Calculated properties

1. EuO in Fm-3m: r2SCAN+D3 isotropic shear modulus 67.3 GPa, isotropic Young's modulus 167 GPa, isotropic Poisson's ratio 0.243, elastic constant C11 228 GPa, elastic constant C12 48.7 GPa, elastic constant C13 48.7 GPa [measured: C11 = 192 GPa (78 K), C12 = 42.5 GPa (single crystal, 78 K, ultrasonic velocities)]
2. perovskite KZnF3 in Pm-3m: HSE06+D3 isotropic shear modulus 40.2 GPa, isotropic Young's modulus 104 GPa, isotropic Poisson's ratio 0.292, elastic constant C11 144 GPa, elastic constant C12 52.7 GPa, elastic constant C13 52.7 GPa [measured: shear modulus = 39.2 GPa (Voigt average of measured elastic constants), Poisson's ratio = 0.289 (cubic perovskite, 295 K, Hill average of measured single-crystal elastic constants, ultrasonic pulse), C11 = 134.5 GPa, C12 = 52.7 GPa]
3. ZrSiO4 in I41/amd: LDA isotropic shear modulus 107 GPa, isotropic Young's modulus 278 GPa, isotropic Poisson's ratio 0.304, elastic constant C11 437 GPa, elastic constant C12 74.4 GPa, elastic constant C13 157 GPa [measured: shear modulus = 98.5 GPa (zircon, 293 K, resonant ultrasound spectroscopy), Young's modulus = 195 GPa (zircon, 298 K), Poisson's ratio = 0.25 (zircon, 298 K), C11 = 423.7 GPa (ultrasonic pulse superposition and phase comparison), C12 = 70.3 GPa (zircon, single crystal, nonmetamict), C13 = 154.2 GPa (zircon, single crystal, set ii of three)]
4. alunite (KAl3(SO4)2(OH)6): r2SCAN+D3 isotropic shear modulus 56.7 GPa, isotropic Young's modulus 134 GPa, isotropic Poisson's ratio 0.183, elastic constant C11 202 GPa, elastic constant C12 52.9 GPa, elastic constant C13 30.0 GPa
5. filled skutterudite PrRu4P12: r2SCAN+D3 isotropic shear modulus 113 GPa, isotropic Young's modulus 282 GPa, isotropic Poisson's ratio 0.240, elastic constant C11 329 GPa, elastic constant C12 106 GPa, elastic constant C13 106 GPa
6. Mg10Si3O14(OH)4 in Pnn2: HSE06 isotropic shear modulus 97.0 GPa, isotropic Young's modulus 240 GPa, isotropic Poisson's ratio 0.235, elastic constant C11 278 GPa, elastic constant C12 68.6 GPa, elastic constant C13 96.3 GPa [measured: Mg10Si3O14(OH)4 (superhydrous B, Pnnm): shear modulus = 96.99 GPa (Hill average of single-crystal elastic constants), Poisson's ratio = 0.24 (Hill average of single-crystal elastic constants)]
7. half-Heusler HfCoSb in F-43m: PBE+U isotropic shear modulus 82.4 GPa, isotropic Young's modulus 207 GPa, isotropic Poisson's ratio 0.257, elastic constant C11 272 GPa, elastic constant C12 76.7 GPa, elastic constant C13 76.7 GPa [measured: Young's modulus = 192 GPa (half-Heusler, polycrystal, spark plasma sintered, PEM)]
8. Re2P in Pnma: r2SCAN+D3 isotropic shear modulus 203 GPa, isotropic Young's modulus 505 GPa, isotropic Poisson's ratio 0.242, elastic constant C11 693 GPa, elastic constant C12 220 GPa, elastic constant C13 209 GPa
9. spinel CdCr2Se4 in Fd-3m: revPBE isotropic shear modulus 24.8 GPa, isotropic Young's modulus 65.4 GPa, isotropic Poisson's ratio 0.320, elastic constant C11 83.1 GPa, elastic constant C12 49.5 GPa, elastic constant C13 49.5 GPa
10. hcp Dy in P63/mmc: vdW-DF-cx isotropic shear modulus 26.1 GPa, isotropic Young's modulus 65.0 GPa, isotropic Poisson's ratio 0.247, elastic constant C11 74.6 GPa, elastic constant C12 22.0 GPa, elastic constant C13 26.1 GPa [measured: shear modulus = 25.9 GPa, Young's modulus = 63.2 GPa (hcp), Poisson's ratio = 0.247 (hcp, 300 K), C11 = 74.66 GPa (α, hcp, single crystal, 298 K, adiabatic), C12 = 25.3 GPa (single crystal, 300 K), C13 = 21.8 GPa (295 K, measured values compiled by Hearmon)]
11. LiF: vdW-DF2 isotropic shear modulus 47.5 GPa, isotropic Young's modulus 116 GPa, isotropic Poisson's ratio 0.219, elastic constant C11 111 GPa, elastic constant C12 47.8 GPa, elastic constant C13 47.8 GPa [measured: shear modulus = 49 GPa, Young's modulus = 91 GPa, Poisson's ratio = 0.22 (rocksalt, single crystal), C11 = 112 GPa (cubic, single crystal, 298 K), C12 = 47.7 GPa (single crystal, 298 K, adiabatic)]
12. CaO: vdW-DF2 isotropic shear modulus 74.4 GPa, isotropic Young's modulus 180 GPa, isotropic Poisson's ratio 0.213, elastic constant C11 202 GPa, elastic constant C12 55.9 GPa, elastic constant C13 55.9 GPa [measured: shear modulus = 81.2 GPa (lime, 298 K, isotropic average), Young's modulus = 181 GPa (polycrystal, 273 K), Poisson's ratio = 0.212 (rock salt, 298 K, Hill average of single-crystal constants, ultrasonic pulse), C11 = 224 GPa (cubic), C12 = 57.7 GPa (lime, single crystal, 298 K)]